HSE06+D3(BJ) predicts that C12Cl8AuN5O3 [C2] has a calculated direct gap E_g,dir of 2.300 eV.
DD-RSH-CAM predicts that PbCd2Se3 [Imm2] has a calculated direct gap E_g,dir of 2.637 eV.
GW (G₀W₀@r2SCAN) predicts that cesium bismuth bromide [P-3m1] (+3% biaxial strain in the (0001) plane) has a calculated direct gap E_g,dir of 4.224 eV. In experiments on unstrained Cs3Bi2Br9 (P-3m1), the band gap is 2.5 eV.
revM11 gives potassium dichloroiodate(I) [P6_3/mmc] a calculated direct gap E_g,dir of 8.284 eV.
HISS+SOC gives ordered Ga0.75Al0.25P0.75As0.25 [R3m] a calculated direct gap E_g,dir of 2.703 eV.
DD-RSH-CAM predicts that ScInAl2O6 [P-3m1] (at 8 GPa) has a calculated direct gap E_g,dir of 6.597 eV.
HSE06 hybrid DFT gives BaB2O4 [R3c] (+2% uniaxial strain along [0001]) a calculated direct gap E_g,dir of 6.592 eV.
optB88-vdW predicts that C6H9N3S2 [P2_1] has a calculated direct gap E_g,dir of 1.704 eV.
HSE06 hybrid DFT predicts that Pb2S3 [P2_1/c] has a calculated direct gap E_g,dir of 0.664 eV.
r2SCAN0 predicts that ordered AlAs0.6Sb0.4 [Imm2] (+1% biaxial strain in the (001) plane) has a calculated direct gap E_g,dir of 2.271 eV.
HSE06 hybrid DFT gives RbPbTlBr6 [P312] a calculated direct gap E_g,dir of 2.475 eV.
DFT (PBEsol) gives NaNbTe2 [P-6m2] a calculated direct gap E_g,dir of 0.978 eV.
evGW@r2SCAN gives SiP [R-3m] (at 3 GPa) a calculated direct gap E_g,dir of 2.683 eV. In the lab, SiP (Cmc21) at ambient pressure shows a band gap of 1.71 eV.
DD-RSH-CAM gives Ba2BiNbO6 [C2/m] a calculated direct gap E_g,dir of 3.772 eV. Experiment gives Ba2BiNbO6 (double perovskite, R-3) a smallest direct gap of 3.24 eV (film, UV-vis transmission and reflection).
rVV10 gives the (100) surface plane of Ba2Cu2O3 [C2/m] (19.4 Å film) a calculated direct gap E_g,dir of 1.817 eV.
r2SCAN meta-GGA predicts that ordered Ge0.5Si0.5C [P-4m2] (at 10 GPa) has a calculated direct gap E_g,dir of 2.176 eV.
DFT-LDA gives CsKS2 [Imm2] (on the lattice of CsRbS2) a calculated direct gap E_g,dir of 1.841 eV.
r2SCAN0 gives rubidium tribromide [R-3m] a calculated direct gap E_g,dir of 4.585 eV.
evGW0@PBEsol gives HfGeN2O [Cc] (-1.5% biaxial strain in the (001) plane, other dimensions held) a calculated direct gap E_g,dir of 5.127 eV.
DFT (PBEsol) gives NbVO5 [P4/nmm] a calculated direct gap E_g,dir of 1.720 eV.
DFT (PBEsol) predicts that CuHg2BS4 [I-4] (+1.5% uniaxial strain along [100], other dimensions held) has a calculated direct gap E_g,dir of 0.178 eV.
sX-LDA predicts that SrCuN [P4_2/mmc] (on the lattice of CaCuN) has a calculated direct gap E_g,dir of 0.490 eV.
DFT (PBEsol) predicts that ordered In0.75Ga0.25P0.75As0.25 [Amm2] (+1% biaxial strain in the (001) plane) has a calculated direct gap E_g,dir of 0.351 eV.
HSE06 hybrid DFT gives CuGaSTe [I2_12_12_1] (on the lattice of CuAlSTe) a calculated direct gap E_g,dir of 1.356 eV.